Simulation summary

Compound; Symmetry; System; Method; Remark; Result; experiment
orthorhombic HfN2V3; Amm2; with the lattice vectors of HfZr3N2; PBEsol+DMFT; -; "largest long-lived d-shell local moment in the paramagnetic state 1.586 Bohr magnetons; largest equal-time local magnetic moment of any d shell 2.486 Bohr magnetons; quasi-particle mass in units of the bare band mass 2.423"; -
CuTaS3; Pnma; -; DFT-HSE06; -; calculated bandgap energy 1.15 eV; optical gap = 1.0 eV (roughly, at an unstated temperature, by diffuse reflectance, on a powder)
tetragonal ordered BeGe0.5Si0.5As2; I-4; temp. 300 K; DFT-r2SCAN; -; "50% quantile of the κL-weighted phonon frequency distribution for a 100 nm grain size 99 cm⁻¹; 90% quantile of the κL-weighted phonon frequency distribution for a 100 nm grain size 173 cm⁻¹"; -
rhombohedral La3Pt8Y; R3m; -; DFT-r2SCAN; -; "unscreened free-electron (Drude) plasma energy 2.82 eV; smallest eigenvalue of the unscreened plasma frequency tensor 2.70 eV; lowest plasmon energy 12.18 eV; quasi-static Q_LSPR (−ε1/ε2) at 633 nm 0.09; solar absorptivity of the opaque material 41 %; daylight transmittance of a 10 nm film 20 %"; -
rhombohedral O4PaTh; R-3m; -; DFT-r2SCAN; -; "saturation magnetisation μ_0M_s 0.14 T; spin polarization at the Fermi level 100 %"; -
triclinic Al3Au6La; P1; -; DFT-r2SCAN; -; "plasma frequency 3.91 eV; Fermi-surface rms average of vF 6.17 ×10⁵ m/s; resistivity–mean free path product (ρλ) 21.1 ×10⁻¹⁶ Ω m²; min. plasma freq. 3.24 eV; ωp,max 4.41 eV; electrical resistivity times electron mean free path (ρ·λ) for transport along the best axis 16.4 ×10⁻¹⁶ Ω m²"; -
hexagonal TaV5; P6_3/mmc; -; DFT-r2SCAN; -; "principal component of the electric field gradient at the tantalum site -3.90 ×10²¹ V/m²; electric field gradient asymmetry η at the tantalum nucleus 0.00; Ta quadrupolar coupling constant CQ (absolute value) 299 MHz; highest ν_NQR(Ta) 64.0 MHz"; -
hexagonal Ni4Si2Zr3; P-62m; -; DFT-r2SCAN; metallic, and in good metals electrons carry most of the heat; "Pugh ratio (K/G) 2.43; compressional wave velocity 6.09 km/s; transverse acoustic velocity 3.14 km/s; average elastic wave velocity vm 3.52 km/s; characteristic Debye temperature Θ 427 K; minimum lattice thermal conductivity 1.1 W m⁻¹ K⁻¹"; -
orthorhombic O5W2; Pba2; -; r2SCAN+U; -; average volume per atom 12.4 Å3/atom; -
orthorhombic Ga2P2Rb2S9; Pmn2_1; -; r2SCAN and r2SCAN+rVV10; -; "maximum Pockels coefficient r_max 2.23 pm/V; maximum electro-optic figure of merit n³r 17.5 pm/V; max. EO figure of merit n³r/εr (εr parallel to the field) 2.81 pm/V"; -
rhombohedral Hf4N8NbSc3; R-3m; -; DFT-r2SCAN; -; calculated band gap with SOC 0.00 eV; -
Ge0.5Si0.5/Sn0.0625Si0.9375 interface, pseudomorphic on Si0.5625Ge0.4375(001); -; -; HSE06 + spin-orbit coupling; -; "conduction band offset Ec(Si0.9375Sn0.0625) − Ec(Si0.5Ge0.5) -0.304 eV; valence band offset Ev(Si0.5Ge0.5) − Ev(Si0.9375Sn0.0625) 0.221 eV; calculated band gap of Ge0.5Si0.5 0.979 eV; calculated band gap of Sn0.0625Si0.9375 0.895 eV"; -